r2SCAN+U run on Zn2NiSeO6 (space group C2/c) finished: theoretical Eg (direct) = 1.56 eV
r2SCAN meta-GGA run on barium yttrium indium oxide (Ba2YInO5) (space group Cmc21) finished: one-dimensional rms displacement of Ba atoms at 298 K = 0.091 Å, one-dimensional rms displacement of Y atoms at 298 K = 0.075 Å, one-dimensional rms displacement of In atoms at 298 K = 0.081 Å, one-dimensional rms displacement of O atoms at 298 K = 0.093 Å
HSE06 hybrid DFT run on C (carbon) (space group Fd-3m), substitutional Be dopant neighboring a substitutional Si dopant finished: total spin moment for q = 0 = 0 μ_B, total spin moment for q = -1 = 1 μ_B, total spin moment for q = -2 = 0 μ_B
r2SCAN meta-GGA run on La-Pd-In compound La4Pd12In (space group Im-3m) finished: volume = 19.3 Å³ per atom
r2SCAN with HSE06 band edges run on BaRh2Ge4S6 (space group Pbca), S-site vacancy, on the 8c site with fractional coordinates (0.0, 0.55, 0.0) finished: number of unpaired electrons in the +2 charge state = 0.00, number of unpaired electrons in the +1 charge state = 1, number of unpaired electrons in the 0 charge state = 0.00, number of unpaired electrons in the -2 charge state = 0.00
HSE06 hybrid DFT run on CaYCuSeS2 (space group Cmcm) finished: theoretical Eg (direct) = 2.17 eV, theoretical band gap in the presence of spin-orbit coupling = 2.07 eV
r2SCAN + SOC run on Co-Ga compound Co3Ga (space group I4/mmm) finished: spin-only magnetisation = 1.26 T
r2SCAN+U run on zinc manganese chromium fluoride (ZnMnCr2F8) (space group C2/m) finished: magnetic Curie temperature = 20 K, T_ord (mean field) = 34 K, paramagnetic Curie temperature θp = -13 K, energy width of the spin-wave spectrum = 6.6 meV, spin wave stiffness parameter Dsw = 23 meV Å², exchange stiffness constant = 0.18 pJ/m
rev-vdW-DF2 run on Hf-Ta-Ir compound Hf2TaIr (space group P4/mmm), neutral Ir-site vacancy, calculated in a cell of 32 atoms finished: mean density of states in a window of roughly ±0.4 eV centred on EF = 0.874 states/eV per atom
DFT-LDA run on lutetium silicide (Lu5Si3) (space group P63/mcm) finished: volume = 20.9 Å³ per atom; vs measured: volume 22.35 Å³/atom (diffraction)
r2SCAN meta-GGA run on yttrium palladium arsenide (Y5Pd2As) (space group I4/mcm) finished: electron occupation of the 4p subshell per arsenic atom = 3.9, EF-referenced center of mass of the occupied As 4p partial DOS = -3.28 eV
r2SCAN meta-GGA run on BaCaCoN2 (space group C2/m), at 300 K finished: upper cut-off frequency enclosing 50% of the integrated spectral thermal conductivity κ(ω) for 100 nm grains = 58 cm^-1, upper cut-off frequency enclosing 90% of the integrated spectral thermal conductivity κ(ω) for 100 nm grains = 144 cm^-1
r2SCAN meta-GGA run on sodium bismuth chromium selenide (Na2BiCrSe4) (space group P2/m) finished: energy above the hull (EAH) = 64 meV atom⁻¹, cohesive energy = 3.17 eV per atom, mass density = 5.38 g cm⁻³, DFT+SOC formation energy = -0.877 eV per atom
r2SCAN+rVV10 run on LiLa3Y3Al3Se14 (space group P3) finished: theoretical Eg (direct) = 2.66 eV
HSE06 hybrid DFT run on Zn3CdBi2P2N8 (space group P1) finished: frequency of the lowest Γ-point optical mode (negative values denote imaginary frequencies) = 79.20 cm^-1
r2SCAN+rVV10 run on BaCl2 (space group P-62m) finished: specific heat cv at 298 K = 0.347 J g⁻¹ K⁻¹
revPBE+D3 run on MgCu2-type CaAl2 finished: formation enthalpy = -0.34 eV per atom; vs measured: formation enthalpy -100 kJ/mol, or -0.346 eV/atom
r2SCAN meta-GGA run on Ag2AlBSe4 (space group I-4) (remark: signs depend on the cell's orientation) finished: clamped-ion electro-optic coefficient r41 = -1.27 pm/V, clamped-ion electro-optic coefficient r63 = -1.19 pm/V, clamped-ion electro-optic coefficient r51 = 0.56 pm/V, clamped-ion electro-optic coefficient r13 = 0.52 pm/V
r2SCAN meta-GGA run on LaYGa (space group P4/nmm) finished: formation enthalpy = -0.48 eV per atom
HSE06 hybrid DFT run on silver bismuth selenide (Ag3BiSe3) (space group R3c) finished: theoretical Eg (direct) = 1.66 eV, theoretical band gap in the presence of spin-orbit coupling = 0.70 eV, theoretical SOC-corrected minimum direct gap = 1.18 eV
r2SCAN meta-GGA run on Ca-Mg-Cu compound CaMg2Cu4 (space group I4/mcm), (100) surface plane, 7.7 Å slab finished: workfunction = 3.91 eV
r2SCAN meta-GGA run on ordered Mg0.4Cd0.6S (space group Imm2) (remark: without LO-TO splitting) finished: top zone-centre optical mode = 355 cm^-1
r2SCAN+D3(BJ) run on ordered In0.5Ga0.5S (space group R3m), uniaxial strain ∥ [0001]: +1%, transverse dimensions constant finished: frequency of the lowest Γ-point optical mode (negative values denote imaginary frequencies) = 19.60 cm^-1
r2SCAN+rVV10 run on In0.66Zn0.34O1.33 glass (remark: a learned potential made the glass; this method failed its lab check; its conductivities tend to be low) finished: Allen-Feldman thermal conductivity at 600 K = 0.853 W m-1 K-1
optPBE-vdW run on potassium silver chloride (K4AgCl5) (space group R-3m) (remark: without LO-TO splitting) finished: top zone-centre optical mode = 209 cm^-1
r2SCAN with HSE06 band edges run on silver tantalum oxide (Ag2Ta4O11) (space group R-3c), O-site N, site (0.03, 0.28, 0.53), multiplicity 36, Wyckoff letter f finished: number of unpaired electrons in the +3 charge state = 0.00, number of unpaired electrons in the +2 charge state = 1, number of unpaired electrons in the +1 charge state = 2, number of unpaired electrons in the 0 charge state = 1, number of unpaired electrons in the -1 charge state = 0.00
GGA-PBEsol run on NbZrCN (space group Pmm2) finished: volume = 11.4 Å³ per atom
r2SCAN meta-GGA run on gadolinium manganese silicide (GdMnSi) (space group P4/nmm) finished: reflectance at 450 nm = 45 %, reflectance at 550 nm = 47 %, reflectance at 633 nm = 46 %, reflectance at 650 nm = 46 %
r2SCAN meta-GGA run on MnFeGe (space group P-3m1), dilute Se solute (remark: it replaces Ge) finished: solution energy referenced to the solute chemical potential at saturation = 2.08 eV, relaxation volume ΔV_rel = 5.0 Å³ per solute atom
r2SCAN meta-GGA run on AgCu2O2(SO4)2 (space group C2/m) finished: mass density = 4.29 g cm⁻³
r2SCAN meta-GGA run on uranium iridium carbide (U2IrC2) (space group I4/mmm) finished: asymmetry parameter of the electric field gradient at C = 0.00
r2SCAN meta-GGA run on HfZrAg6 (space group Pmm2) finished: reflectance at 450 nm = 46 %, reflectance at 550 nm = 54 %, reflectance at 633 nm = 54 %, reflectance at 650 nm = 54 %